Measured properties

YP (Fm-3m, Z = 4, X-ray diffraction) | lab-measured | unit cell volume 181.4 Å³
Mn3Ge (hexagonal DO19, P63/mmc, Z = 2) | lab-measured | unit cell volume 107.5 Å³
Mn2PO4F (C2/c, Z = 8, diffraction) | lab-measured | unit cell volume 763.2 Å³
CaNi5 (CaCu5 type, P6/mmm, Z = 1) | lab-measured | unit cell volume 83.52 Å³
Na2SrV4O12 (P4/nbm, 38 atoms per cell, diffraction) | lab-measured | unit cell volume 561.2 Å³
Cs2TaCl6 (tetragonal, I4/mmm, Z = 2, 4 K, powder XRD refinement) | lab-measured | unit cell volume 539.8 Å³
Sb2Te3 (R-3m, hexagonal axes, Z = 3, powder X-ray diffraction) | lab-measured | unit cell volume 479.7 Å³
Mg2NF (I41/amd, 16 atoms per cell, diffraction) | lab-measured | unit cell volume 176 Å³
K2ReCl6 (K2PtCl6 type, Fm-3m, 36 atoms per cell) | lab-measured | unit cell volume 958.6 Å³
BaB2Rh2 (I4/mmm, 10 atoms per cell, diffraction) | lab-measured | unit cell volume 172.4 Å³
K3LaP2S8 (P21/c, Z = 4, 168 K, diffraction) | lab-measured | unit cell volume 1476 Å³
CeNi3 (P63/mmc, Z = 6, polycrystal, powder XRD) | lab-measured | unit cell volume 354.2 Å³
SnTe (Fm-3m, 8 atoms per cell) | lab-measured | unit cell volume 253.4 Å³
Ni3Te2 (P21/m, Z = 2, diffraction) | lab-measured | unit cell volume 174.1 Å³
Na4Al3Si3ClO12 (P-43n, Z = 2, 301 K, diffraction) | lab-measured | unit cell volume 701.9 Å³
TbMo2Al4 (YbMo2Al4 type, I4/mmm, 14 atoms per cell) | lab-measured | unit cell volume 243 Å³
SrV3O7 (Pmmn, 22 atoms per cell, 125 K, diffraction) | lab-measured | unit cell volume 294 Å³
NaPrO2 (tetragonal α-LiFeO2 structure, I41/amd, 16 atoms per cell) | lab-measured | unit cell volume 248.8 Å³
ZnPtF6 (R-3, hexagonal axes, Z = 3, diffraction) | lab-measured | unit cell volume 296.8 Å³
Bi4Sr4Ca2Cu4O16 (tetragonal, I4/mmm, 30 atoms per cell, ceramic, tetragonal subcell, X-ray powder diffraction) | lab-measured | unit cell volume 447.7 Å³
AgH3BrN (P21/m, Z = 2, 100 K, diffraction) | lab-measured | unit cell volume 165 Å³
CeAuGe (P63mc, Z = 2, polycrystal, powder X-ray diffraction) | lab-measured | unit cell volume 136.1 Å³
Na2Sn3Au (P63/mmc, 24 atoms per cell, single crystal, single-crystal X-ray diffraction) | lab-measured | unit cell volume 598 Å³
RbCuO (I4/m, Z = 8, diffraction) | lab-measured | unit cell volume 531 Å³
K2OsO4(H2O)2 (tetragonal, I4/m, 26 atoms per cell) | lab-measured | unit cell volume 297.3 Å³
Co2MnSi (L2_1, Fm-3m, 16 atoms per cell) | lab-measured | unit cell volume 181.3 Å³
CrB2 (hexagonal, P6/mmm, 3 atoms per cell) | lab-measured | unit cell volume 23.45 Å³
EuPb3 (Pm-3m, Z = 1, diffraction) | lab-measured | unit cell volume 119 Å³
EuC6O7N10H14Cl (P-1, Z = 2, 291 K, diffraction) | lab-measured | unit cell volume 813.9 Å³
VO2 (P21/c, 12 atoms per cell, diffraction) | lab-measured | unit cell volume 117.5 Å³
PbI2 (CdI2 type, P-3m1, Z = 1, 298 K) | lab-measured | unit cell volume 125.4 Å³
BiCoO3 (tetragonal perovskite, P4mm, Z = 1, neutron powder diffraction) | lab-measured | unit cell volume 65.31 Å³